{"compound": "Sr2Zn2Ga", "space_group": "C2/m, #12", "method": "DFT (r2SCAN)", "E_f [eV atom⁻¹]": -0.33}
{"compound": "Sc7Sn3", "space_group": "Immm, #71", "method": "DFT (r2SCAN)", "E_f [eV atom⁻¹]": -0.57}
{"compound": "La2Pt3Si", "space_group": "Pmm2, #25", "method": "DFT (r2SCAN)", "E_f [eV atom⁻¹]": -1.21}
{"compound": "NaBrO3", "space_group": "P213, #198", "method": "r²SCANh", "E_f [eV atom⁻¹]": -0.58, "expt.": "formation enthalpy -334.1 kJ/mol (298.15 K, National Bureau of Standards evaluation of thermochemical measurements)"}
{"compound": "1T-TiSe2", "method": "SCAN", "E_f [eV atom⁻¹]": -1.25}
{"compound": "NbAu2", "space_group": "P6/mmm", "method": "PET-OMat (a learned potential that was trained on PBE), at its own relaxed structure and not DFT's", "E_f [eV atom⁻¹]": -0.16}
{"compound": "Hf3Co8Pd", "space_group": "R3m, #160", "method": "DFT (r2SCAN)", "E_f [eV atom⁻¹]": -0.28}
{"compound": "BaSrCa2Se4", "space_group": "P2/m", "method": "r²SCAN+rVV10", "E_f [eV atom⁻¹]": -2.33}